DFT (r2SCAN) run on LiMnIrSb (F-43m) finished: elastic shear modulus = 48 GPa, Young's modulus = 129 GPa
WC run on Al3InN4 (I4/mmm), +2.4% uniaxial strain along [001] finished: calculated smallest direct gap = 3.352 eV
r²SCAN+U run on Na2MnTeO6 (R3) finished: mass per unit volume = 4.50 g/cm^3, energy above the convex hull of competing phases = 8 meV per atom
DFT (r2SCAN) run on α-calcium difluoride finished: calculated smallest valence-to-conduction band separation at the same k-point = 8.29 eV [lab value: smallest direct gap 12.1 eV (far-UV reflectance)]